Simulation summary

## Ta$_2$Se (#129)
PBEsol with the coupling to phonons, with spin-orbit coupling results
electronic heat capacity coefficient γ$_{el}$ (SOC included): 9.24 mJ/(mol K²)
experiment: Sommerfeld coefficient 12.39 mJ/(mol K²) (from the low-temperature heat capacity, on a polycrystal)